{"formula": "pyroxene-type iron metagermanate", "xc": "HSE12", "maximum spin magnetic moment on a single atom [Bohr magnetons]": 3.630}
{"formula": "Na2MnSnS4", "sg": "I-4", "xc": "HSE06", "maximum spin magnetic moment on a single atom [Bohr magnetons]": 4.389, "50th-percentile optical transition energy [eV]": 7.117}
{"formula": "SnSi4", "sg": "Imma", "case": "neutral Si interstitial (Si(i)), 50-atom cell", "xc": "LDA", "maximum spin magnetic moment on a single atom [Bohr magnetons]": 0.000}
{"formula": "NiAg2Mn2O6", "sg": "R3", "case": "at 4 GPa", "xc": "AM05", "maximum spin magnetic moment on a single atom [Bohr magnetons]": 2.578}
{"formula": "Bi6Sb6O6AsS11", "sg": "Cmm2", "xc": "HSE06+D3(BJ)", "remark": "doubtful", "maximum spin magnetic moment on a single atom [Bohr magnetons]": 0.026}
{"formula": "La6IrO12", "sg": "R-3", "case": "+2.4% uniaxial strain along [0001]", "xc": "LDA+SOC", "maximum spin magnetic moment on a single atom [Bohr magnetons]": 1.179, "max. abs. orbital moment on a single atom [Bohr magnetons]": 0.158}
{"formula": "CsTiSe2", "sg": "C2/c", "case": "-2% biaxial strain in the (100) plane", "xc": "LAK", "maximum spin magnetic moment on a single atom [Bohr magnetons]": 0.884}
{"formula": "PdCuBr6", "sg": "C2/m", "case": "sheet, 1 layer", "xc": "r²SCAN+rVV10", "maximum spin magnetic moment on a single atom [Bohr magnetons]": 0.501}
{"formula": "CoAl2SeO8", "sg": "Cmmm", "case": "on the lattice of CoAl2TeO8", "xc": "MS1", "maximum spin magnetic moment on a single atom [Bohr magnetons]": 0.687}
{"formula": "Ba3IrO6", "sg": "C2/m", "case": "+2.4% biaxial strain in the (010) plane, other dimensions held", "xc": "PBEsol", "remark": "doubtful: two programs disagree under PBEsol", "maximum spin magnetic moment on a single atom [Bohr magnetons]": 1.518, "strain-induced change in total energy [meV/atom]": 11.37}
{"formula": "ZrVSe2Te2", "sg": "P3m1", "xc": "HISS", "maximum spin magnetic moment on a single atom [Bohr magnetons]": 1.942}
{"formula": "Na2NiPbO4", "sg": "P2/m", "xc": "mBJ", "maximum spin magnetic moment on a single atom [Bohr magnetons]": 1.805}
{"formula": "Rb4RuO4", "sg": "C2/m", "xc": "r2SCAN", "maximum spin magnetic moment on a single atom [Bohr magnetons]": 1.322}
{"formula": "BaCuCrTeS2", "sg": "P21/m", "xc": "r2SCAN", "maximum spin magnetic moment on a single atom [Bohr magnetons]": 3.095, "mixing energy relative to BaCuCrTe3 and BaCuCrS3 in the P21/m structure [meV/atom]": 39.18}
{"formula": "β-manganese dioxide", "sg": "P4_2/mnm", "xc": "r2SCAN", "maximum spin magnetic moment on a single atom [Bohr magnetons]": 2.396, "lab value": "ordered moment = 2.34 μB (rutile, for Mn, neutron scattering)"}